Simulation summary

Cd4 Se5 Sn1 in #82 | MACE-MPA-0 (machine-learned potential) | atomic volume 32.0 Å³/atom
Cu2 I4 Zn1 in #121 | PET-MAD-S 1.6 (machine-learned potential) | atomic volume 31.0 Å³/atom
C34H24O2 in #15 | HSE06+D3(BJ) | atomic volume 9.5 Å³/atom
Ba1 Fe1 O6 Te1 in #149 | r2SCAN+U | atomic volume 14.9 Å³/atom
Ge1 Pt2 Se2 Sn1 in #4, -1.5% equibiaxial strain in (001) | GGA-PBEsol | atomic volume 19.0 Å³/atom
B2 Be1 H6 in #72 | r2SCAN+rVV10 | atomic volume 8.3 Å³/atom
Co3 Pt1 Si8 in #221 | GGA-PBEsol | atomic volume 13.3 Å³/atom
Al3 Au1 Pt2 Zr3 in #189 | SOGGA | atomic volume 17.6 Å³/atom
Cd1 Pb4 S1 Te4 in #166, -0.8% equibiaxial strain in (0001) | PET-OMAD-S (machine-learned potential) | atomic volume 30.2 Å³/atom
B1 O3 Pb1 in #167 | r²SCAN | atomic volume 12.8 Å³/atom
PdNiAuIn in Pmmm, -3% biaxial strain in the (001) plane | HSE | atomic volume 15.1 Å³/atom
Ge1 I1 K1 O6 in #149, +2.4% axial strain in the [1-100] direction | r2SCAN+D3(BJ) | atomic volume 14.6 Å³/atom
W2Mo2Te5Se3 in Pm | r2SCAN+rVV10 | atomic volume 24.0 Å³/atom
Ag1 Bi1 Sr1 in #194 | GGA-PBEsol | atomic volume 29.0 Å³/atom; vs experiment: volume 29.10 Å³/atom (diffraction)
Au3 Cs1 Te2 in #164 | MACE-MPA-0 (machine-learned potential) (remark: doubtful: it relaxed to a cell whose proportions differ from the given one's by over 8%) | atomic volume 39.2 Å³/atom
Ge1 S3 Sn1 in #14 | BEEF-vdW | atomic volume 28.4 Å³/atom; vs experiment: volume 24.47 Å³/atom (diffraction)